VSiP (C2/m, #12) / r²SCAN / unscreened Drude ħω_p 2.44 eV / minimum unscreened plasma energy over polarizations 2.27 eV / absorptance averaged over the solar spectrum in the opaque limit 47 % / luminous transmittance T_lum for a 10 nm thin film 16 % / width of the hyperbolic frequency range 0.00 eV / mean interband ε″ (800–2500 nm) 14
TiBaS₄ (C2/c, #15) / r²SCAN (remark: doubtful) / average electron effective mass 2.58 m_0
Ti2Ge3Si (C2221) / r²SCAN / mean linear CTE at room temperature 11.8 ppm/°C / average linear CTE (300–1000 K) 12.5 ppm/°C / αL (full QHA, 300 K) 12.5 ppm/°C / Gruneisen constant at room temperature 1.74 / (∂P/∂T)_V at room temperature 4.3 MPa/K / ZPE-induced relative change in equilibrium volume 0.56 % of volume
Au₄TiZr (P4/mmm, #123) / r²SCAN / magnetization 0.037 T / spin polarisation P(EF) 33 %
CoTl₃Na₃Br₈ (R3̄m, #166) / r²SCAN+U+rVV10 / centroid of the occupied Br 4p PDOS (E_VBM = 0) -1.90 eV
AuCaSb (P6₃/mmc, #194), (101̄2)-oriented surface / r²SCAN+rVV10 / work function Φ 3.6 eV
Ni₂GeSi (P2₁/m, #11) / r²SCAN / Tc with μ* = 0.10 0.00 K / Tc with μ* = 0.16 0.00 K
RhTi₂C (R3̄m, #166) / r²SCAN / unscreened Drude ħω_p 4.18 eV / minimum unscreened plasma energy over polarizations 3.38 eV / lowest plasmon frequency 10.90 eV / absorptance averaged over the solar spectrum in the opaque limit 44 % / luminous transmittance T_lum for a 10 nm thin film 23 % / width of the hyperbolic frequency range 0.00 eV
Mn₉YSi₄ (I4/mcm, #140) / r²SCAN / distance between the nearest manganese and silicon atoms 2.37 Å / Mn–Mn nearest-neighbor distance 2.39 Å / distance between the nearest yttrium and manganese atoms 3.28 Å
scheelite HfGeO₄, antimony substitutional on germanium (SbGe) / r²SCAN with HSE06 band edges (remark: further charges may be stable) / (+1/-1) level relative to the valence band maximum 4.15 eV / (+1/-1) level's depth below the conduction band minimum 2.06 eV
Al₄FeSr (Pmma, #51) / r²SCAN / C44 57.8 GPa / C55 34.4 GPa / C66 79.7 GPa
Na₂Mn₂(C₂O₄)(SO₃)₂·2H₂O (C2/c, #15) / r²SCAN+U+rVV10 / magnetization M 0.0 μB per atom
Ti₂PbO₅ (Pmmn, #59) / TPSSh / theoretical smallest direct gap 3.456 eV
dolomite (CaMgC₂O₆) / BEEF-vdW / compression modulus 84 GPa; vs lab value: bulk modulus = 94.9 GPa (dolomite, single crystal, 298 K, adiabatic)
ZnSn₃O₄ (Amm2, #38), sheet, 3 layers / rVV10 / cleaving energy 0.5 J/m2
Pd₄HfMg₃ (I4/mmm, #139) / r²SCAN / reflectance (λ = 450 nm) 41 % / reflectance (λ = 550 nm) 49 % / reflectance (λ = 633 nm) 60 % / reflectance (λ = 650 nm) 61 %
C₁₀H₈Br₂CuN₂ (C2/c, #15) / r²SCAN+rVV10 / energy above the hull (EAH) 244 meV atom⁻¹ / E_coh 4.96 eV per atom / mass per unit volume 2.42 g/cm³
LaCa₂Sr₃Te₆ (C2/m, #12) / r²SCAN+rVV10 / V/N 35 Å^3/atom
PmCN₂Cl (P2₁/m, #11) / r²SCAN / E_form -1.4 eV per atom
Ga₂Ag₄Ba (Cmmm, #65) / r²SCAN / Ba 5p electron count per atom (filled states) 6.0 / mean energy of the filled barium 5p states measured from the Fermi level -13.59 eV / Ag 4d electron count per atom (filled states) 9.8 / mean energy of the filled silver 4d states measured from the Fermi level -4.89 eV / Ga 4s electron count per atom (filled states) 1.4 / mean energy of the filled gallium 4s states measured from the Fermi level -6.34 eV
La2PtSi (Amm2) / r²SCAN / imaginary dielectric function ε2 (interband only) at 3 eV 9.4 / imaginary dielectric function ε2 (interband only) at 5 eV 8.6
Sc₄NSe₂S (P2/m, #10) / r²SCAN / EFG Vzz (N) -0.86 ×10²¹ V/m² / electric field gradient asymmetry η at the nitrogen nucleus 0.65 / abs(CQ) for N 0.426 MHz / highest nuclear quadrupole resonance frequency of nitrogen 0.388 MHz / EFG Vzz (S) 1.72 ×10²¹ V/m² / electric field gradient asymmetry η at the sulfur nucleus 0.97
Ag₂BaSiTe₃Se (Cm, #8) / r²SCAN+rVV10 shifted to the HSE06 gap / long-wavelength refractive index 2.78 / electronic contribution to the dielectric constant 7.74 / 589 nm refractive index 3.19 / long-wavelength Δn 0.287 / birefringence Δn at 589 nm 0.394 / photon energy at which the direct absorption coefficient reaches 1 μm⁻¹ 2.11 eV
HfCrCuS₄ (Cm, #8) / r²SCAN / energy above the hull (EAH) 53 meV atom⁻¹ / E_coh 4.85 eV per atom / mass per unit volume 5.13 g/cm³ / formation energy with SOC -1.200 eV per atom
La₁₀Si₁₇ (Imm2, #44) / r²SCAN / 5d-projected local density of states at the Fermi level per eV per lanthanum atom 0.44 / 4f-projected local density of states at the Fermi level per eV per lanthanum atom 0.075 / 3p-projected local density of states at the Fermi level per eV per silicon atom 0.17
SnZnCu₂S₄ (Ama2, #40) / TPSS (remark: doubtful: it includes the strain energy of another functional's geometry) / E_form -0.3 eV per atom; vs lab value: SnZnCu2S4 (I-4): formation enthalpy = -468 kJ/mol (at 298 K, by reaction calorimetry from simple sulphides)
Ti₅Li₇O₁₂ (P1, #1) / r²SCAN+U / energy above the hull (EAH) 8 meV atom⁻¹ / mass per unit volume 3.64 g/cm³
AlYO₂S (P4mm, #99) / r²SCAN / max. phonon frequency 722 cm⁻¹ / highest Γ-point LO phonon wavenumber 669 cm⁻¹ / average phonon wavenumber 355 cm⁻¹ / equivalent Debye temperature for the first phonon frequency moment 682 K / largest gap in the phonon spectrum 0 cm⁻¹ / zero-point energy 66.1 meV atom⁻¹
Ga₅Au₃Y₂ (Cmc2₁, #36) / r²SCAN / Drude plasma energy ħΩ_p 3.55 eV / root mean square (RMS) electron velocity on the Fermi surface 5.72 ×10⁵ m/s / ρλ 24.2 ×10⁻¹⁶ Ω m² / minimum plasma frequency 2.26 eV / largest intraband plasma frequency 4.80 eV / product of resistivity and electron mean free path along the most favourable axis 13.1 ×10⁻¹⁶ Ω m²
La₆BO₆N₃ (Cmcm, #63) / r²SCAN / me* along a 0.50 m_0 / me* along c 0.55 m_0 / conduction-band effective mass along b 3.8 m_0
Re₃B/silicon (001) metal-semiconductor junction / r²SCAN / γ_int 1.19 J/m2
monoclinic NaN₃ / r²SCAN+rVV10 / magnetization M 0.0 μB per atom